Calculated properties

r²SCAN+U predicts that LiFeF4 (space group #18) has a degree of spin polarisation of a current flowing in the best direction of 0.0 %, a max. AM spin splitting of 0.00 eV, a mean altermagnetic band splitting of 0.000 eV and an energy of the lowest non-altermagnetic order relative to the lowest altermagnetic order of -0.3 meV per magnetic atom.
r²SCAN, of the electrons alone, at long wavelengths predicts that Na3TaTe4 (space group #217) has a n_max − n_min of 0.000 and an index of refraction of 2.679.
LDA+U predicts that zincite (zinc monoxide) (+2% uniaxial strain along [0001], other dimensions held) has an E_strain of 2.570 meV atom⁻¹.
PBEsol+D3(BJ)+SOC predicts that CdZnS2 (space group #115) has an electron effective mass m* of 0.14 mₑ.
In the lab, BaF2 (Fm-3m) at ambient pressure shows a thermal conductivity of 6.8 W/(m K) (300 K). DFT-PBEsol gives frankdicksonite (barium difluoride) (at 10 GPa) a lowest zone-center optical phonon frequency (negative if imaginary) of 247.9 cm-1, an average κ_L at room temperature of 24.16 W m⁻¹ K⁻¹ and an isotropic average of the lattice thermal conductivity tensor at room temperature in the absence of isotopic disorder of 24.41 W m⁻¹ K⁻¹.
DFT-r2SCAN predicts that MgNi2Be4 (space group #139) has a calculated density of 4.18 g cm⁻³, an atomization energy per atom of 3.87 eV atom⁻¹ and a DOS at the Fermi level of 0.349 per eV per atom.
r²SCAN+D3(BJ) predicts that a two-dimensional crystal of AgP2BiSe6 (space group #148) (2 layers) has an energy of cleavage of 0.31 J/m2.
DFT-r2SCAN gives NbVS4Br4 (space group C2) an electronic dielectric constant of 5.97.
DFT-PBEsol gives B11 TiAg a calculated density of 7.79 g cm⁻³ and a DOS at the Fermi level of 0.37 per eV per atom.
PBEsol+DMFT at 600 K with a fixed double counting gives CoPd2Hg (space group #139) (double counting: fixed, kelvin: 600) a relative DMFT spectral weight of the magnetic ions at the poorer gap edge (taken as 0 for no gap or a gap set by a wide band) of 0.0 %.
DFT-PBE gives Cd2HgS3 (space group #119) a calculated smallest direct gap of 0.626 eV.
linear response in PBEsol predicts that NaY2Po3 (space group #164) has a λ of 0.37.
DFT-PBEsol gives LaAl2Ga2 (space group P-3m1) a formation energy of -0.33 eV atom⁻¹.
DFT-r2SCAN gives Fe7Pt2Ga (space group #65) a calculated density of 10.91 g cm⁻³, an E_compound − E_competing phases of 84 meV atom⁻¹, an atomization energy per atom of 4.84 eV atom⁻¹ and a DOS at the Fermi level of 0.63 per eV per atom.
DFT-PBE gives RbLiCl2 (space group #63) a mean atomic volume of 27.9 Å^3/atom.
PET-MAD-S 1.6 (machine-learned potential) gives TaWSi (space group P3m1) a formation energy of 0.18 eV atom⁻¹.